Simulation summary

Ga1 N2 Sc1 (space group R-3m) / PBEsol / V/N: 10 Å³/atom
(110) Ni1 Ru4 Y5 surface (space group P4/mmm), film thickness 4.8 Å / r2SCAN+rVV10 (remark: doubtful) / average DOS within approximately ±0.2 eV of the Fermi level: 0.642 states/eV per atom
Pd1 Sn1 Y1 (space group P-62m) / r2SCAN (remark: metallic, and in good metals electrons carry most of the heat) / electronic part of the thermal conductivity at 300 K derived from the electrical resistivity via the W–F law: 25 W/m·K / ratio of bulk modulus to shear modulus: 2.10 / vl: 4.58 km s⁻¹ / transverse sound velocity: 2.47 km s⁻¹ / mean sound velocity vm: 2.76 km s⁻¹ / Debye characteristic temperature: 294 K / κL,min: 0.68 W/m·K
indium nitride (11-20) [P63mc] on gallium arsenide (110) [F-43m] / r2SCAN+rVV10 / interface separation work (W_sep): 1.09 J m-2 / minimum distance across the interface: 1.93 Å / interface dipole energy: -0.17 eV
Sr2CoRhSi2 (space group P-4m2) / r2SCAN+rVV10 / closest Co–Si contact distance: 2.31 Å / closest Rh–Si contact distance: 2.31 Å / closest Sr–Si contact distance: 3.20 Å
Ge2 Rh5 Sc2 Zr1 (space group P4/mbm) / r2SCAN / DOS at the Fermi level: 0.35 per eV per atom
(100) In1 Pt4 surface (space group I4/m), film thickness 9.4 Å / mBEEF / average DOS within approximately ±0.2 eV of the Fermi level: 0.827 states/eV per atom
Ga1 Ge1 H1 Sr1 (space group P3m1), at a temperature of 600 K / r2SCAN / lattice contribution to the thermal conductivity: 4.0 W/m·K / lattice thermal conductivity κ_pure of isotopically pure material: 4.0 W/m·K / phonon thermal conductivity for a grain size of 100 nm: 3.3 W/m·K / lattice thermal diffusivity: 2.0 mm²/s / volumetric heat capacity at constant volume: 1.95 MJ/(m³ K)
indium (101) [I4/mmm] on Cu2MgSiS4 (010) [Pmn21] / r2SCAN+rVV10 (remark: this method failed a lab check: work of separation) / interface separation energy: 0.437 J m-2
Fe1 Ni3 (space group P63/mmc) / r2SCAN / net spin moment: 1.3 Bohr magnetons per atom [experiment: Fe0.25Ni0.75 (Pm-3m): saturation moment per atom 1.22 μB (single crystal, 300 K, atomically ordered, volume magnetization)]
InOBr on arsenene / r2SCAN+rVV10 with HSE06 band edges / conduction band discontinuity ΔEc (positive if higher in InOBr): -0.701 eV
Al2 Sc1 Sn1 (space group I4/mmm) / r2SCAN / number of electrons in occupied 3d states per Sc atom: 2.2 / barycentre of the filled part of the Sc 3d band referenced to the Fermi energy: -1.82 eV / number of electrons in occupied 3p states per Al atom: 2.2 / barycentre of the filled part of the Al 3p band referenced to the Fermi energy: -3.40 eV / number of electrons in occupied 5s states per Sn atom: 1.4 / barycentre of the filled part of the Sn 5s band referenced to the Fermi energy: -7.33 eV
S1 Se1 Si1 (space group Ima2) / r2SCAN+rVV10 / elastic stiffness constant C11: 115 GPa / elastic stiffness constant C12: 4.9 GPa / elastic stiffness constant C13: -1.4 GPa / elastic stiffness constant C22: 12.8 GPa / elastic stiffness constant C23: 10.8 GPa / elastic stiffness constant C33: 13.9 GPa
Co(AsF3)2(AsF6)2 (space group P21/c) / r2SCAN+U+rVV10 / local magnetic moment on Co: 2.65 μB
Hf1 La2 Pt4 Sc2 Zr1 (space group C222) / r2SCAN / maximum first-shell bond length around platinum: 2.706 Å
Ba2Cu2Cd2S5 (space group C2/m), interstitial H, in the growth that favours it most / r2SCAN with HSE06 band edges / formation energy (charge +1, Fermi level at VBM): 0.52 eV / formation energy (charge 0, Fermi level at VBM): 1.55 eV / formation energy (charge -1, Fermi level at VBM): 2.62 eV
WSi2N4/hafnium triselenide van der Waals heterostructure / r2SCAN+rVV10 with HSE06 band edges (remark: this method failed a lab check: barrier for holes) / valence band discontinuity ΔEv (positive if higher in HfSe3): 0.017 eV
Mg1 Mo1 O6 Sr2 (space group I4/m) / r2SCAN / Fröhlich coupling constant α for holes: 4.58 / hole polaron stabilization energy: 339 meV / average ħω_LO: 69 meV
Na2MnSiO4 (space group Pc) / r2SCAN+U and HSE06 / elastic stiffness constant C11: 116 GPa / elastic stiffness constant C12: 46.2 GPa / elastic stiffness constant C13: 62.0 GPa / elastic stiffness constant C22: 118 GPa / elastic stiffness constant C23: 74.1 GPa / elastic stiffness constant C33: 114 GPa
Ir2 Mo1 Ti3 (space group Cmmm), -1% (001) biaxial strain / r2SCAN / cell parameter a: 4.355 Å / cell length b: 13.02 Å / length of lattice vector c: 3.139 Å / density: 11.64 g/cc / average nearest-neighbor distance: 2.665 Å / shortest Ti–neighbor distance in the first coordination shell: 2.646 Å
bismuth ruthenate (100) [Fd-3m] on VRh3 (100) [Pm-3m] / r2SCAN+rVV10 / interface separation energy: 2.88 J m-2 / minimum interfacial distance: 1.80 Å / ΔΦ (Bi2Ru2O7 relative to VRh3): -0.635 eV
Nb1 O3 Tl1 (space group P4mm) / PBEsol / net spin moment: 0.0 Bohr magnetons per atom
Hg3ZnTe4 (space group Pm), -3.6% uniaxial strain along [100] / PET-MAD-S 1.6+D3(BJ) (machine-learned potential) / strain energy: 8.682 meV atom⁻¹ / uniaxial stress σ (positive in tension): -2.315 GPa
GeTe (space group Pnma) / r2SCAN+rVV10 / shear modulus μ: 14 GPa / elastic modulus: 36 GPa [experiment: GeTe (R3m): shear modulus 20 GPa (resonant ultrasound spectroscopy at room temperature), Young's modulus 50.9 GPa (resonant ultrasound spectroscopy at room temperature)]
Ba1 Ga3 Zn1 (space group I4mm) / r2SCAN / ε″ (interband, 0.5 eV): 53 / ε″ (interband, 0.75 eV): 24 / ε″ (interband, 1 eV): 19 / ε″ (interband, 1.25 eV): 16 / ε″ (interband, 1.5 eV): 17 / ε″ (interband, 2 eV): 20
MgMnGa2 (space group P4/mmm) / r2SCAN / Mn 3d contribution to N(EF) in states per eV per Mn atom: 0.40 / Ga 4s contribution to N(EF) in states per eV per Ga atom: 0.062 / Ga 4p contribution to N(EF) in states per eV per Ga atom: 0.28
N6 Sc5 Y1 (space group C2/m) / r2SCAN / me* at 34° from the (100) plane normal: 0.24 m_0 / electron effective mass me* along the b direction: 0.24 m_0 / me* (34° from [001]): 0.28 m_0
As2 Ca1 Mg1 Sr1 (space group Cmc21), hole carriers / HSE06 + SOC / Seebeck coefficient α for a doping density of 1e+18/cm³ at 600 K: 501 μV K⁻¹ / Seebeck coefficient α for a doping density of 1e+19/cm³ at 600 K: 307 μV K⁻¹ / Seebeck coefficient α for a doping density of 1e+20/cm³ at 600 K: 141 μV K⁻¹ / Seebeck coefficient α for a doping density of 1e+21/cm³ at 600 K: 60 μV K⁻¹
Fe1 Ni1 Si1 (space group P63/mmc) / r2SCAN / elastic stiffness constant C11: 309 GPa / elastic stiffness constant C12: 204 GPa / elastic stiffness constant C13: 93.3 GPa / elastic stiffness constant C33: 354 GPa / elastic stiffness constant C44: 44.2 GPa
C8H20N6NiS2 (space group P-1) / r2SCAN+rVV10 shifted to the HSE06 gap / zero-frequency electronic refractive index: 1.75 / high-frequency dielectric constant: 3.07 / refractive index at 589 nm: 1.78 / long-wavelength birefringence: 0.266 / 589 nm birefringence: 0.292 / reciprocal dispersive power: 34
Ca2 K1 Rb1 Sb2 (space group P4mm), Sr(Rb), on 1 of 4 sublattice sites / r2SCAN0 / calculated max. energy gap near EF: 1.356 eV / calculated highest occupied to lowest unoccupied eigenvalue gap: 0.953 eV / M_tot per cell: 0.996 μB / largest atomic spin magnetic moment: 0.033 μB
C3 Na2 O2 (space group C2/c) / r2SCAN / V/N: 13 Å³/atom [experiment: volume 13.64 Å³/atom (293 K, diffraction)]